{"compound": "Ni2Sn3", "space_group": "P-3m1", "method": "vdW-DF2", "volume [Å³/atom]": 22.5}
{"compound": "AsPO₂F₆", "space_group": "P1̄", "method": "r²SCAN+D3(BJ)", "volume [Å³/atom]": 12.8}
{"compound": "MnP-type platinum silicide", "system": "-2% axial strain in the [001] direction", "method": "MACE-MPA-0 (machine-learned potential)", "volume [Å³/atom]": 15.1, "experimental value": "unstrained PtSi (Pnma): volume = 14.79 Å³/atom (diffraction)"}
{"compound": "InAsS", "space_group": "P21/m", "method": "DFT (PBEsol)", "volume [Å³/atom]": 21.3}
{"compound": "RbBeVSe₃", "space_group": "Cmcm", "method": "r2SCAN meta-GGA", "volume [Å³/atom]": 23.8}
{"compound": "InCuSb", "space_group": "F-43m", "method": "PET-OMat-S (machine-learned potential)", "volume [Å³/atom]": 22.9}
{"compound": "RuLiO₃", "space_group": "Pmmm", "method": "HSE06 hybrid DFT", "volume [Å³/atom]": 11.4}
{"compound": "C₂H₆Cl₅TaTe", "space_group": "Cmc2₁", "system": "at 3 GPa", "method": "r²SCAN+rVV10", "volume [Å³/atom]": 15.0, "experimental value": "C2H6Cl5TaTe (Cmc21) at ambient pressure: volume = 17.25 Å³/atom (100 K, diffraction)"}
{"compound": "HfSbSe₄", "space_group": "C2/m", "method": "r²SCAN+rVV10", "volume [Å³/atom]": 26.3}
{"compound": "GeSn6C", "space_group": "P3m1", "system": "+2.4% biaxial strain in the (0001) plane", "method": "DFT (PBEsol)", "volume [Å³/atom]": 29.1}
{"compound": "NdCo₃P₂", "space_group": "Pmmn", "method": "r2SCAN meta-GGA", "volume [Å³/atom]": 13.7}
{"compound": "Sr2CuTe2F2", "space_group": "P-4m2", "method": "r2SCAN meta-GGA", "volume [Å³/atom]": 23.2}
{"compound": "FrRb₂TaTe₄", "space_group": "I4̄2m", "system": "I4̄2m-ordered", "method": "r2SCAN meta-GGA", "volume [Å³/atom]": 46.4}
{"compound": "Li2In3Sn3", "space_group": "P-3m1", "method": "r2SCAN meta-GGA", "volume [Å³/atom]": 27.9}
{"compound": "WTiZrSnS₈", "space_group": "P1̄", "method": "r2SCAN meta-GGA", "volume [Å³/atom]": 22.2}
{"compound": "Ge3N4", "space_group": "P31c", "system": "+1.2% biaxial strain in the (11-20) plane", "method": "r2SCAN meta-GGA", "volume [Å³/atom]": 12.6}
{"compound": "YInSn", "space_group": "Cmcm", "method": "r2SCAN meta-GGA", "volume [Å³/atom]": 26.1}
{"compound": "Ba₂PF", "space_group": "R3̄m", "method": "r2SCAN meta-GGA", "volume [Å³/atom]": 29.0}
{"compound": "Ce₂NpZrN₆", "space_group": "P2₁/c", "method": "r2SCAN meta-GGA", "volume [Å³/atom]": 13.9}
{"compound": "VTiRh₆", "space_group": "P4/mmm", "method": "optB86b-vdW", "volume [Å³/atom]": 13.7}
{"compound": "ordered PbSe₀.₅Te₀.₅", "space_group": "I4̄2d", "method": "DFT (PBEsol)", "volume [Å³/atom]": 42.6}
{"compound": "HfZrSn₂O₈", "space_group": "Pm", "method": "DFT (PBEsol)", "volume [Å³/atom]": 11.6}
{"compound": "gamma-titanium monohydride", "space_group": "P4₂/mmc", "method": "r2SCAN meta-GGA", "volume [Å³/atom]": 9.9}
{"compound": "Sc3Hf2ZrRu3Ir3", "space_group": "Imm2", "method": "HSE06 hybrid DFT", "volume [Å³/atom]": 16.7}